Simulation summary

When CaZr(BO$_{3}$)$_{2}$ in P6$_{3}$/m is calculated with hybrid DFT (HSE06), the computed band gap is 6.2 eV. We ran hybrid DFT (HSE06) on Rb$_{2}$NaTlF$_{6}$ in Fm$\bar{3}$m and found that its computed band gap is 5.7 eV. We ran hybrid DFT (HSE06) on Ba10V6O25 in P-6 and found that its computed band gap is 3.7 eV. We ran hybrid DFT (HSE06) on ScYN$_{2}$ in P4/nmm and found that its computed band gap is 1.0 eV. We ran DFT-PBEsol on α-cristobalite SiO2 in P41212 and found that its computed band gap is 5.6 eV. As measured, SiO2 (amorphous) has a band gap of 8.9 eV (approximate). We ran hybrid DFT (HSE06) on Cs$_{3}$PdSb in I$\bar{4}$3m and found that its computed band gap is 0.0 eV. We ran HSE03 on ScInAlN$_{3}$ in P3m1 and found that its computed band gap is 2.7 eV. We ran hybrid DFT (HSE06) on Zn$_{2}$As$_{2}$O$_{7}$ in C2/m and found that its computed band gap is 4.2 eV. When LiSbO$_{3}$ in Fddd is calculated with hybrid DFT (HSE06), the computed band gap is 4.8 eV. When a (11$\bar{2}$0)-cut slab of SbAs (thickness ≈ 10 Å, Sn substituted for the outermost Sb) is calculated with hybrid DFT (HSE06), the computed band gap is 0.0 eV. We ran DFT (r2SCAN) on Ag$_{3}$AsSe$_{4}$ in I$\bar{4}$3m and found that its computed band gap is 0.1 eV. When wurtzite InSb (initial space group Cmc21) is calculated with DFT (LDA), the computed band gap is 0.0 eV. When InSb (ZnS type, F-43m) is measured, the band gap is 0.17 eV (298 K). We ran HSE06@PBE on calcite LuBO$_{3}$ in R$\bar{3}$c and found that its computed band gap is 7.1 eV. We ran hybrid DFT (HSE06) on TlTaCl$_{6}$ in C2/c and found that its computed band gap is 3.8 eV. When MnS$_{2}$ in P$\bar{3}$m1 is calculated with r2SCAN+rVV10, the computed band gap is 0.2 eV. Experimentally, MnS2 (Pa-3) has a band gap of 2.0 eV (approximate value quoted from Zhou et al.). When ThSe2 in P-62m is calculated with hybrid DFT (HSE06), the computed band gap is 0.6 eV. We ran hybrid DFT (HSE06) on RbTlTe$_{2}$O$_{6}$ in R3m and found that its computed band gap is 0.4 eV. When tetragonal PtS ((001) in-plane biaxial strain of -4.5%, no out-of-plane cell relaxation) is calculated with DFT-PBEsol, the computed band gap is 0.5 eV. As measured, PtS (tetragonal, B17, P42/mmc) has a band gap of 0.64 eV (polycrystal, thermal gap, p-type). We ran DFT-PBE on InGaAs2 in P-4m2 (on the lattice of InGaP2) and found that its computed band gap is 0.5 eV. When Ga0.5In0.5As (alloy, F-43m) is measured, the band gap is 0.72 eV (polycrystal, 300 K, direct, n = 5e16 to 2.5e18 cm-3, photoconductivity). We ran hybrid DFT (HSE06) on LiCuGa$_{2}$Te$_{4}$ in I$\bar{4}$ and found that its computed band gap is 1.8 eV. We ran rev-vdW-DF2 on RuWN$_{2}$ in R3m and found that its computed band gap is 0.0 eV. When L12 ZrIr$_{3}$ is calculated with DFT-PBEsol, the computed band gap is 0.0 eV. When Ge$_{23}$Si$_{4}$ in Fd$\bar{3}$m is calculated with hybrid DFT (HSE06), the computed band gap is 1.0 eV. When NaScSe2 in R-3m is calculated with hybrid DFT (HSE06), the computed band gap is 2.2 eV.